Lattice thermal conductivity at 300 K: calculated and measured

cubic Co3O4
- calculated, r2SCAN+U: 67 W/(m K)
- lab: 12.8 W/(m K) (thermal conductivity)

X1-Nd2SiO5
- calculated, Boltzmann equation in the hybrid HSE06: 3.39 W/(m K)
- calculated, DFT (r2SCAN): 3.3 W/(m K)
- lab: 2.26 W/(m K) (thermal conductivity, polycrystal, 295 K, hot disk)

SrHfO3 (Pnma)
- calculated, Boltzmann equation in PET-MAD, on a structure that the potential relaxed and DFT didn't, by the Boltzmann equation in a learned potential: 4.3 W/(m K)
- lab: 5.2 W/(m K) (thermal conductivity, orthorhombic perovskite, ceramic, 298 K, corrected to 100% density)
- lab: 4.54 W/(m K) (thermal conductivity, orthorhombic perovskite, ceramic, 298 K, 91% dense, laser flash)

cubic ThO2
- calculated, PET-MAD-S 1.6 (machine-learned potential): 12.69 W/(m K)
- calculated, DFT (r2SCAN): 15.62 W/(m K)
- calculated, PET-MAD-S 1.6+D3(BJ) (machine-learned potential): 13.91 W/(m K)
- calculated, DFT-PBEsol: 17.58 W/(m K)
- lab: 13 W/(m K) (thermal conductivity, 300 K, sample density 9.1 g/cm3)
- lab: 0.126 W/(cm K), or 12.6 W/(m K) (thermal conductivity, ceramic, 303 K, sintered, density 9.525 g/cm3, not porosity-corrected)
- lab: 10 W/(m K) (thermal conductivity)
- lab: 14 W/(m K) (thermal conductivity, 300 K)

B1 NbC
- calculated, DFT (r2SCAN): 230 W/(m K)
- lab: 14.24 W/(m K) (thermal conductivity, NaCl type, ceramic, 293 K)
- lab: 14 W/(m K) (thermal conductivity, 296 K)

LiCaAlF6 (P-31c)
- calculated, Boltzmann equation in PET-MAD, on a structure that the potential relaxed and DFT didn't, by the Boltzmann equation in a learned potential: 4.6 W/(m K)
- lab: 5.5 W/(m K) (thermal conductivity, single crystal)

hexagonal TaSi2
- calculated, DFT (r2SCAN): 20 W/(m K)
- lab: 21.8 W/(m K) (thermal conductivity, 298 K)
- lab: 22 W/(m K) (thermal conductivity, 298 K)
- lab: 0.38 W/(cm K), or 38 W/(m K) (thermal conductivity, hexagonal)

Nb2AlC MAX phase (P63/mmc)
- calculated, DFT (r2SCAN): 42 W/(m K)
- lab: 10 W/(m K) (thermal conductivity, 298 K, lattice part)

La3Cu3Sb4 (I-43d)
- calculated, Boltzmann equation in r2SCAN: 2.42 W/(m K)
- lab: 2.5 W/(m K) (thermal conductivity, 300 K, less the electrons' part)

NbCoSn (F-43m)
- calculated, DFT-PBEsol: 20.45 W/(m K)
- calculated, DFT (r2SCAN): 23 W/(m K)
- calculated, PET-OMat-S (machine-learned potential): 16.52 W/(m K)
- calculated, Boltzmann equation in the hybrid HSE06, by the Boltzmann equation in HSE06: 23.9 W/(m K)
- calculated, Boltzmann equation in r2SCAN: 22.62 W/(m K)
- lab: 10.8 W/(m K) (thermal conductivity, polycrystal, 95% dense, 295 K, less the electrons' part, laser flash)
- lab: 9.8 W/(m K) (thermal conductivity, polycrystal, 323 K, less the electrons' part, laser flash)

CaAl2Si2-type BaCd2As2
- calculated, Slack's formula on r2SCAN+rVV10's elastic constants: 6.6 W/(m K)
- calculated, r2SCAN+rVV10: 3.7 W/(m K)
- calculated, PET-OMat-S (machine-learned potential): 2.242 W/(m K)
- calculated, DFT-PBEsol: 3.272 W/(m K)
- calculated, PET-MAD-S 1.6 (machine-learned potential): 3.066 W/(m K)
- lab: 2.83 W/(m K) (thermal conductivity, polycrystal, 295 K, laser flash)
- lab: 2.8 W/(m K) (thermal conductivity, polycrystal, 300 K, less the electrons' part)

Al2SiO5 (Pnnm)
- calculated, Boltzmann equation in PET-OMAD, on a structure that the potential relaxed and DFT didn't, by the Boltzmann equation in a learned potential: 10.78 W/(m K)
- calculated, Boltzmann equation in PET-MAD, on a structure that the potential relaxed and DFT didn't, by the Boltzmann equation in a learned potential: 10.54 W/(m K)
- lab: 11 W/(m K) (thermal conductivity, andalusite, 273 K)
- lab: 6.57 W/(m K) (thermal conductivity, polycrystal, 303 K, steady-state)
- lab: 7.57 W/(m K) (thermal conductivity, andalusite, 298 K, natural)
- lab: 7.58 W/(m K) (thermal conductivity, andalusite, 293 K)

zinc-blende InAs
- calculated, r2SCAN+rVV10: 27 W/(m K)
- calculated, Boltzmann equation in r2SCAN+rVV10: 26.81 W/(m K)
- calculated, Boltzmann equation in the hybrid HSE06, by the Boltzmann equation in HSE06: 27.98 W/(m K)
- lab: 30 W/(m K) (thermal conductivity, 300 K)
- lab: 26.8 W/(m K) (thermal conductivity, polycrystal)
- lab: 0.27 W/(cm K), or 27 W/(m K) (thermal conductivity, cubic, 300 K)
- lab: 26 W/(m K) (thermal conductivity, zincblende, 298 K)

Sb2S3 (Pnma)
- calculated, Boltzmann equation in r2SCAN+rVV10: 1.37 W/(m K)
- lab: 1.3 W/(m K) (thermal conductivity, 300 K)

rock-salt TiN (Fm-3m)
- calculated, DFT (r2SCAN): 90 W/(m K)
- lab: 29 W/(m K) (thermal conductivity, ceramic, typical technical grade)
- lab: 29.1 W/(m K) (thermal conductivity, fcc)
- lab: 29.3 W/(m K) (thermal conductivity)

ZrO2 (P21/c)
- calculated, Boltzmann equation in PET-MAD, on a structure that the potential relaxed and DFT didn't, by the Boltzmann equation in a learned potential: 10.07 W/(m K)
- lab: 7.1 W/(m K) (thermal conductivity, monoclinic, ceramic, 298 K)